As measured, Co0.5Ni0.5Fe2O4 (cubic spinel, Fd-3m) has a saturation moment per atom of 0.3471 μB (nanostructure, 10 K, vibrating sample magnetometry). With r2SCAN+U, we obtain for NiCoFe$_{4}$O$_{8}$ (C2/m) a magnetization M of 0.4 μB per atom.
With r2SCAN, we obtain for SrCuZn (Pnma) a magnetization M of 0.0 μB per atom.
Calculations on LaAc$_{2}$Al$_{3}$ (P6$_{3}$/mmc) with r2SCAN yield a magnetization M of 0.0 μB per atom.
Calculations on cubic Laves phase NpIr$_{2}$ with r2SCAN yield a magnetization M of 1.2 μB per atom.
With r2SCAN, we obtain for AcNiO$_{3}$ (Pm$\bar{3}$m) a magnetization M of 0.2 μB per atom.
With r2SCAN, we obtain for Co$_{2}$Cr$_{3}$MoO$_{8}$ (R$\bar{3}$m) a magnetization M of 0.0 μB per atom.
Calculations on Na3AgSe2 (P-4m2) with HSE06 yield a magnetization M of 0.0 μB per atom.
With r2SCAN+rVV10, we obtain for CsIrO$_{2}$ (R$\bar{3}$m) a magnetization M of 0.0 μB per atom.